formula; space group; case; theory; remark; result; measured
lanthanum scandium indium oxide (LaScIn2O6); R-3; same cell size and shape as LaAlIn2O6; r²SCAN; -; calculated direct band gap 3.771 eV; -
barium cerium oxide (Ba2Ce3O8); C2/m; -; r²SCAN; -; "E_hull 89 meV/atom; crystal binding energy relative to isolated atoms 6.38 eV per atom; ρ 5.48 g/cm^3"; -
lead copper tungsten oxide (PbCu2WO6); Pbca; temperature: 300; Boltzmann equation in PET-OMat, on a structure that the potential relaxed and DFT didn't; -; "coherence fraction κC/κL at 300 K (MLIP, BTE) 32.87 %; fractional four-phonon scattering rate Γ4/Γ_tot of heat-carrying phonons at 300 K from the Boltzmann transport equation (BTE) using an ML interatomic potential 9.8 %; Λ50 at 300 K (phonon BTE, MLIP) 13.7 nm; a-axis lattice thermal conductivity at 300 K (BTE, machine-learned potential) 0.67 W/(m·K); b-axis lattice thermal conductivity at 300 K (machine-learned interatomic potential, phonon BTE) 0.87 W/(m·K); lattice thermal conductivity κL in the c direction at 300 K from the phonon BTE with a machine learning interatomic potential 1.27 W/(m·K)"; -
K2Mg5Sn3 intermetallic; I4/mmm; holes; r2SCAN+SOC; The undoped crystal's own electrons and holes change the coefficient by 10 μV/K or more up to 10²¹ per cm³ at 300 K, up to 10²¹ at 600 K and up to 10²¹ at 900 K, and the second set's often at heavier doping and lower temperature too. Those values, of which some even have their sign reversed, hang on the overlap, and on giving electrons and holes the same relaxation time. r2SCAN can close a real gap. HSE06 gives these bands no gap; "highest power factor normalised by the relaxation time at 300 K 2.7 ×10¹⁰ W/(m K² s); highest power factor normalised by the relaxation time at 600 K 4.3 ×10¹⁰ W/(m K² s); highest power factor normalised by the relaxation time at 900 K 4.4 ×10¹⁰ W/(m K² s)"; -
fergusonite YNbO4; C2/c; -0.75% biaxial strain in the (010) plane; HSE; -; calculated electronic band gap 5.27 eV; unstrained YNbO4 (monoclinic fergusonite, C2/c): band gap 4.55 eV (powder, UV-vis diffuse reflectance)
P63/mmc CuAlO2(10-10) on P63/mmc WS2(0001); -; -; r2SCAN+rVV10; -; "work of separation (WoS) 0.390 J/m^2; shortest interatomic distance across the interface 2.95 Å; interfacial dipole -0.110 eV"; -
C20H16Cu2N4O21V8; P-1; -; r2SCAN+rVV10; -; "Pugh's ductility index (B/G) 1.60; longitudinal wave velocity 4.08 km/s; vt 2.38 km/s; average sound speed v_avg 2.64 km/s; TD 352 K; κL,min 0.98 W/(m·K)"; -
mercury indium sulfide (HgIn2S4); Fd-3m; -; r²SCAN; -; "Froehlich coupling parameter of the electron polaron 0.518; electron polaron stabilization energy 15 meV; electron polaron effective mass 0.099 m0; Fröhlich coupling constant α for holes 1.81; binding energy E_pol of a hole polaron 52 meV; effective mass of the hole polaron 1.4 m0"; -
ScNbIr2Bi2; Pmn21; at 300 K; r²SCAN; -; "lattice thermal conductivity κL in the a direction 9.1 W/(m·K); lattice contribution to the b-axis thermal conductivity 7.9 W/(m·K); κL,c 9.1 W/(m·K)"; -
indium sulfide (In4S5); I4/m; wavelength: 633, thickness: 10; r2SCAN, for the best-conducting or the mean polarisation; -; energy of the lowest-lying plasmon mode for the most conducting or the mean polarization 1.78 eV; -
C; Fd-3m; Be on C's site next to N on C's site; HSE; shallow levels aren't counted; "most positive stable charge state 1 e; lowest stable net charge -1 e"; -
strontium copper arsenide (SrCu4As2); R-3m; -; r2SCAN+SOC; The undoped crystal's own electrons and holes change the coefficient by 10 μV/K or more up to 10²¹ per cm³ at 300 K, up to 10²¹ at 600 K and up to 10²¹ at 900 K, and the second set's often at heavier doping and lower temperature too. Those values, of which some even have their sign reversed, hang on the overlap, and on giving electrons and holes the same relaxation time. r2SCAN can close a real gap. HSE06 gives these bands no gap; "undoped Seebeck coefficient at 300 K -13 μV K⁻¹; undoped Seebeck coefficient at 600 K -19 μV K⁻¹; undoped Seebeck coefficient at 900 K -19 μV K⁻¹"; -
CsCl-type CsAu; -; -; HSE06, corrected for spin-orbit coupling; -; E_form -0.20 eV per atom; -
lead iridium oxide (Pb2IrO3); Immm; -; HSEsol; -; minimum optical phonon frequency ω_min at the Γ point (imaginary modes negative) -127.8 cm-1; -
Li2B3O4F3; P212121; at 300 K; r²SCAN; -; "intragrain lattice thermal conductivity along a for a grain size of 100 nm 0.87 W/(m·K); phonon thermal conductivity in the b direction inside one 100 nm grain 1.8 W/(m·K); intragranular κ_lat along the c axis (grain size 100 nm) 0.98 W/(m·K)"; -
thallium titanium oxide (Tl4TiO4); P21/c; -; r2SCAN+rVV10; -; "ρ 7.83 g/cm^3; decomposition energy ΔEd (compound minus competing phases) 20 meV/atom; crystal binding energy relative to isolated atoms 4.46 eV per atom"; -
Fe6Ga intermetallic; R-3m; -; r²SCAN; -; "maximum on-site magnetic moment 2.77 μ_B; Js 2.13 T; spin polarization ratio at the Fermi energy (absolute value) 21 %; energy gain of the FM state over the most stable alternative spin configuration 67 meV per magnetic atom"; -
niobium gallium nitride (Nb3Ga2N); P4132; -; r²SCAN; -; "unscreened Drude plasma frequency ħω_p 1.80 eV; lowest plasmon excitation energy 19.45 eV; percentage of solar radiation absorbed by an opaque slab 43 %; daylight transmittance of a 10 nm film 21 %; absorptive part ε2 of the interband dielectric function averaged from 800 to 2500 nm 49"; -
Eu2Cu2SiGe; P-6m2; -; r²SCAN; -; E_form -0.53 eV per atom; -
C12H12N2OS; P21; -; r2SCAN+rVV10; -; "zz component of the O electric-field-gradient tensor in its principal axis system 16.1 ×10²¹ V/m²; O quadrupolar asymmetry parameter ηQ 0.59; absolute value of eQV_zz/h at the oxygen nucleus 9.96 MHz; position of the highest-frequency peak in the oxygen NQR spectrum 2.82 MHz; zz component of the S electric-field-gradient tensor in its principal axis system 21.1 ×10²¹ V/m²; S quadrupolar asymmetry parameter ηQ 0.58"; -
hafnium copper silicide (HfCuSi); Pnma; -; r²SCAN; -; "plasma energy 3.35 eV; rms Fermi velocity ⟨v_F²⟩^(1/2) 4.07 ×10⁵ m/s; interconnect figure of merit ρλ 18.6 ×10⁻¹⁶ Ω m²; lowest free-carrier plasma energy 2.98 eV; maximum Drude plasma frequency 3.95 eV; best-axis ρλ 13.7 ×10⁻¹⁶ Ω m²"; -
Ag3Ge5P6; I-43m; -; r²SCAN; -; "C11 110 GPa; C12 55.3 GPa; C44 53.1 GPa"; -
Y2AgSn intermetallic; P21/m; -; r²SCAN; -; "shortest Ag–Sn bond length 2.92 Å; shortest Y–Ag bond length 3.07 Å"; -
cadmium arsenide (CdAs2); I4122; pressurized to 3 GPa; GGA-PBEsol; doubtful; mean linear expansion coefficient α at 300 K 3.600 10⁻⁶/K; -